First-principles data

When Nd4Si3S12 (R3c) is calculated with r2SCAN, the shear modulus is 20.0 GPa, the Young's modulus E is 54.1 GPa, the Poisson's ratio ν is 0.35, the ρ_calc is 4.09 g/cm3, the incompressibility K is 59.6 GPa and the universal elastic anisotropy (AU) is 1.1. In the lab, it shows a density of 4.25 g/cm³ (rhombohedral). We ran r²SCAN+rVV10 on cubic antiperovskite Sr3PN and found that its shear modulus is 44.2 GPa, its Young's modulus E is 105 GPa, its Poisson's ratio ν is 0.18, its ρ_calc is 4.02 g/cm3, its incompressibility K is 55.4 GPa and its universal elastic anisotropy (AU) is 0.23. When BaLu2O4 (Fd-3m) is calculated with r2SCAN, the shear modulus is 34.6 GPa, the Young's modulus E is 94.7 GPa, the Poisson's ratio ν is 0.37, the ρ_calc is 7.81 g/cm3, the incompressibility K is 120 GPa and the universal elastic anisotropy (AU) is 1.2. When V5Mo2 (C2/m) is calculated with r2SCAN, the shear modulus is 50.8 GPa, the Young's modulus E is 141 GPa, the Poisson's ratio ν is 0.39, the ρ_calc is 7.63 g/cm3, the incompressibility K is 214 GPa and the universal elastic anisotropy (AU) is 1.3. When LaY5Al3 (P-62m) is calculated with r2SCAN, the shear modulus is 31.9 GPa, the Young's modulus E is 79.9 GPa, the Poisson's ratio ν is 0.25, the ρ_calc is 4.50 g/cm3, the incompressibility K is 53.2 GPa and the universal elastic anisotropy (AU) is 0.23. We ran r2SCAN on Rb3AuO (Pnma) and found that its shear modulus is 7 GPa and its Young's modulus E is 17 GPa. We ran r2SCAN on CuAl2Se3S (P1) and found that its shear modulus is 16.6 GPa, its Young's modulus E is 43.9 GPa, its Poisson's ratio ν is 0.32, its ρ_calc is 3.99 g/cm3, its incompressibility K is 39.6 GPa and its universal elastic anisotropy (AU) is 1.6. When IrMnO4 (I4_1md, tetragonal) is calculated with r²SCAN+rVV10, the shear modulus is 108 GPa and the Young's modulus E is 286 GPa. We ran r2SCAN on CaZrPd2 (P4/mmm) and found that its shear modulus is 32.9 GPa, its Young's modulus E is 87.1 GPa, its Poisson's ratio ν is 0.33, its ρ_calc is 6.93 g/cm3, its incompressibility K is 82.6 GPa and its universal elastic anisotropy (AU) is 0.30. When ZnCu2NiSc4 (R-3m, rhombohedral) is calculated with r2SCAN, the shear modulus is 46.4 GPa, the Young's modulus E is 120 GPa, the Poisson's ratio ν is 0.29, the ρ_calc is 5.27 g/cm3, the incompressibility K is 96.3 GPa and the universal elastic anisotropy (AU) is 0.21. When Pd5Ni4 (Immm, orthorhombic) is calculated with r2SCAN, the shear modulus is 66.9 GPa, the Young's modulus E is 178 GPa, the Poisson's ratio ν is 0.33, the ρ_calc is 10.7 g/cm3, the incompressibility K is 179 GPa and the universal elastic anisotropy (AU) is 1.1. When Al7PdLa2 (I4_1md, tetragonal) is calculated with r2SCAN, the shear modulus is 49.5 GPa, the Young's modulus E is 124 GPa, the Poisson's ratio ν is 0.25, the ρ_calc is 4.59 g/cm3, the incompressibility K is 81.3 GPa and the universal elastic anisotropy (AU) is 0.32. When IrLaGe (I4_1md, tetragonal) is calculated with r2SCAN, the shear modulus is 28 GPa and the Young's modulus E is 78 GPa. We ran r²SCAN+rVV10 on SrSnAs2 (I4/mcm) and found that its shear modulus is 31 GPa and its Young's modulus E is 77 GPa. We ran r²SCAN+U on cubic cerium(III) oxide and found that its shear modulus is 44.8 GPa, its Young's modulus E is 120 GPa, its Poisson's ratio ν is 0.34, its ρ_calc is 6.16 g/cm3, its incompressibility K is 122 GPa and its universal elastic anisotropy (AU) is 0.13. In experiments on it, the density is 6.2 g/cm³ (cubic, 298 K). In experiments on Ce2O3 (hexagonal A-type, P-3m1), the bulk modulus is 107 GPa (powder, 300 K, angle-dispersive X-ray diffraction in diamond anvil cell). When Hf2CBi (R-3m, rhombohedral) is calculated with r2SCAN, the shear modulus is 41 GPa and the Young's modulus E is 111 GPa. We ran r²SCAN+U+rVV10 on SnMn5O12 (C2/m, monoclinic) and found that its shear modulus is 52.6 GPa, its Young's modulus E is 129 GPa, its Poisson's ratio ν is 0.23, its ρ_calc is 4.98 g/cm3, its incompressibility K is 44.3 GPa and its universal elastic anisotropy (AU) is 11. We ran r2SCAN on ZnMg2SeS2 (Cmc2_1, orthorhombic) and found that its shear modulus is 23 GPa and its Young's modulus E is 61 GPa. We ran r2SCAN on SnGe15Si8 (P-42m, tetragonal) and found that its shear modulus is 58 GPa and its Young's modulus E is 140 GPa. We ran r²SCAN+rVV10 on Ba6Te2Se3S (C2/m, monoclinic) and found that its shear modulus is 22.0 GPa, its Young's modulus E is 55.2 GPa, its Poisson's ratio ν is 0.26, its ρ_calc is 4.93 g/cm3, its incompressibility K is 37.9 GPa and its universal elastic anisotropy (AU) is 1.2. We ran r2SCAN on Ta3Mo5 (Im-3m) and found that its shear modulus is 101 GPa, its Young's modulus E is 268 GPa, its Poisson's ratio ν is 0.32, its ρ_calc is 13 g/cm3, its incompressibility K is 252 GPa and its universal elastic anisotropy (AU) is 0.40. When Er2Ti2O7 (Fd-3m) is calculated with r2SCAN, the shear modulus is 114 GPa, the Young's modulus E is 290 GPa, the Poisson's ratio ν is 0.27, the ρ_calc is 7.14 g/cm3, the incompressibility K is 211 GPa and the universal elastic anisotropy (AU) is 0.03. In the lab, it shows a density of 7000 kg/m³, or 7 g/cm³ and a bulk modulus of 220 GPa (cubic pyrochlore, powder, high-pressure XRD equation of state). We ran r2SCAN on CoPt3 (Pm-3m) and found that its shear modulus is 97 GPa and its Young's modulus E is 257 GPa. We ran r²SCAN+U+rVV10 on diamminenickel(II) chloride (Ni(NH3)2Cl2) (C2/m, monoclinic) and found that its shear modulus is 13.8 GPa, its Young's modulus E is 35.4 GPa, its Poisson's ratio ν is 0.28, its ρ_calc is 2.39 g/cm3, its incompressibility K is 26.2 GPa and its universal elastic anisotropy (AU) is 1.2.